DFT results

At the r²SCAN+rVV10 level, the (0 0 1) surface of wulfenite (PbMoO4) (I4_1/a) (12.0 Å slab) shows a calculated lowest direct band-gap energy E_dir of 2.908 eV. According to r²SCAN+rVV10, beta-MgMoO4 (C2/m) has a calculated band gap of 4.08 eV. When it is measured, the band gap is 4.97 eV (single crystal, optical absorption edge). At the LDA level, Ge2STe (R3m) shows a calculated lowest direct band-gap energy E_dir of 0.590 eV. At the r2SCAN level, BeF2 (P4_122) shows a mass density of 2.04 g/cm³ and a cohesive energy (E_coh) of 5.34 eV per atom. Measurements on BeF2 (amorphous) find a density of 1.986 g/cm³ (298 K). Measurements on BeF2 (phase not stated) find a cohesive energy of 5.187 eV per atom. According to PBEsol, K2S (Fm-3m) (8 GPa) has a shear modulus (VRH average) of 6.63 GPa, a polycrystalline Young's modulus (Hill) of 19.07 GPa, a C11 of 63.59 GPa, a C12 of 46.24 GPa and a C44 of 5.53 GPa. At the PET-OMat-S (machine-learned potential) level, InBP2 (R3m) shows a bulk modulus of 80 GPa. At the PET-MAD-S 1.6 (machine-learned potential) level, zinc-blende ZnSe (F-43m) (+1.5% biaxial strain in the (001) plane) shows a volume per atom of 23.0 Å3/atom. Experimentally, unstrained ZnSe (F-43m) has a volume of 22.76 Å³/atom (diffraction). According to r2SCAN, CsCuF4 (I4/mcm) has an electronic part of the relative permittivity at the r²SCAN level of 2.42. According to rev-vdW-DF2, BeSe (P4/nmm) has a heat of formation of -0.69 eV per atom. At the HSE06 level, AgCdBr3 (R-3) shows a calculated Eg (direct) of 3.25 eV, a mass density of 4.92 g/cm³ and an energy above the convex hull of competing phases of 19 meV/atom. According to r2SCAN, ZnTi(BO3)2 (R-3) has a mass density of 4.21 g/cm³, an energy above the convex hull of competing phases of 37 meV/atom and a cohesive energy (E_coh) of 6.16 eV per atom. At the AM05 level, Ti (P6/mmm) shows a volume per atom of 16.5 Å3/atom. When Ti (P63/mmc) is measured, the volume is 17.64 Å³/atom (diffraction). At the r2SCAN level, Th3In (P4_122) shows a magnetic moment per atom of 0.00 Bohr magnetons per atom. At the PBEsol level, TiAl3 (Cmmm) shows a D(E) averaged from about 0.2 eV below to about 0.2 eV above EF of 0.550 states/eV per atom, a mean magnitude of the group velocity on the Fermi surface of 4.454 10⁵ m/s, a shear modulus (VRH average) of 59.29 GPa, a polycrystalline Young's modulus (Hill) of 149.7 GPa, a Voigt-Reuss-Hill Poisson ratio ν_VRH of 0.263 and a vL (polycrystal) of 7.401 km s⁻¹. When TiAl3 (tI8, I4/mmm) is measured, the shear modulus is 93 GPa (polycrystal, average of single-crystal constants). When TiAl3 (I4/mmm) is measured, the Young's modulus is 215 GPa and the Poisson's ratio is 0.196 (ultrasonic pulse echo). According to r2SCAN, ScAlO3 (C2/c) has an orientationally averaged effective hole mass (harmonic average) of 0.942 m_0 and an energy relative to the R-3c phase of -0.06 meV/atom. According to PBEsol, Ga6PN5 (P31m) ((0001) biaxial strain, ε = +1.5%) (remark: doubtful) has a static dielectric constant of 12.5. At the a study of an altermagnet's splitting in HSE06 (with r²SCAN+rVV10's k-mesh correction) level, CoCl2 (Pnnm) (remark: from a coarse k-mesh) shows an average altermagnetic splitting ⟨ΔE⟩ from HSE06 of 0.053 eV. According to r²SCAN+rVV10, Mg4Te3S (Pmm2) has a magnetic moment per atom of 0.00 Bohr magnetons per atom. According to MACE-MPA-0 (machine-learned potential), PdPtGe2 (Pmc21) has a bulk modulus of 128 GPa. According to PBEsol, TiTaNbAl5 (P4/mmm) has a lowest zone-center optical phonon frequency (negative if imaginary) of 136.1 cm⁻¹. At the r2SCAN level, KIr2P2 (I4/mmm) shows a mass density of 7.96 g/cm³, an energy above the convex hull of competing phases of -86 meV/atom, a cohesive energy (E_coh) of 5.12 eV per atom and a density of states at the Fermi level of 0.22 per eV per atom. At the r2SCAN level, CsNaS (P4/nmm) shows a volume per atom of 30.3 Å3/atom. Experimentally, it has a volume of 30.43 Å³/atom (diffraction). According to r2SCAN, Cd6Ga7Nb3O24 (R-3c) has a heat of formation of -2.06 eV per atom. According to PBE+D3(BJ), a sheet of β-GaS (P63/mmc) (4 layers) has an energy of cleavage of 0.31 J/m^2.